Computed values

compound	symmetry	system	functional	result	experiment
perovskite-type Rh3GdB	-	-	DFT-r2SCAN	shear modulus G 89.3 GPa; elastic modulus 232 GPa	-
CdBa2Li6	P4/mmm	-	DFT-r2SCAN	lowest zone-centre optical mode frequency 24 cm-1; highest zone-centre vibrational wavenumber excluding the longitudinal-optical (LO) shift 349 cm-1; ν(Ba) for oscillation in unison with its own images 55 cm-1	-
wurtzite ZnO	P63mc	+2.25% uniaxial strain along [0001]	DFT-PBEsol	cell parameter a 3.207 Å; lattice constant c 5.333 Å; crystal density 5.691 g/cm^3; mean NN distance 1.974 Å; minimum first-shell coordination distance d_min of Zn 1.974 Å; maximum first-shell bond length around zinc 1.982 Å	unstrained ZnO (P63mc): a = 3.252, c = 5.203 Å; unstrained ZnO (zincite, P63mc): density = 5.7 g/cm³
SrCaSn	P-62m	-	DFT-PBE	crystal density 3.84 g/cm^3; energy relative to competing phases 26 meV/atom; cohesive energy of the solid 2.89 eV atom⁻¹; total DOS at the Fermi energy 0.03 per eV per atom	-
antifluorite sodium selenide	-	at p = 2 GPa	HSE06@PBE	computed direct gap Eg,dir 3.180 eV	-
TiSiC2	P-4m2	-	rSCAN	average electron effective mass 0.52 m_0	-
Na4CaSb2	R-3m	start: r²SCAN	GW (G₀W₀@r²SCAN)	computed energy gap 1.79 eV	-
VRuN2	P-6m2	-	MACE-MPA-0 (machine-learned potential)	lowest q = 0 optical phonon frequency ν_opt (minus sign if imaginary) 132.7 cm-1	-
Co2ScC2	I4/mmm	-	DFT-r2SCAN	magnetic moment 0.00 μB per atom	-
PAsO4	Pnma	sheet, 1 monolayer	SevenNet-l3i5+D3(BJ) (machine-learned potential)	cleaving energy 0.81 J m⁻²	-
Be2BaP2	P-3m1	-	DFT-PBE	magnetic moment 0.00 μB per atom	-
monoclinic hafnium tetrafluoride	-	temperature: 300	Boltzmann equation in r²SCAN	isotropic average of the lattice thermal conductivity at 300 K at the r2SCAN level 2.7 W/(m·K); lattice contribution to the thermal conductivity along the least conducting axis at 300 K, calculated by solving the BTE with the r²SCAN functional 2.26 W/(m·K); ratio of κL in the most conductive direction to that in the least conductive at 300 K (Boltzmann transport, r²SCAN) 1.38; average phonon broadening relative to mode frequency at 300 K from the BTE with the r2SCAN functional 4.0 %; relative coherence contribution to the lattice thermal conductivity at 300 K (BTE, r2SCAN) 28 %	-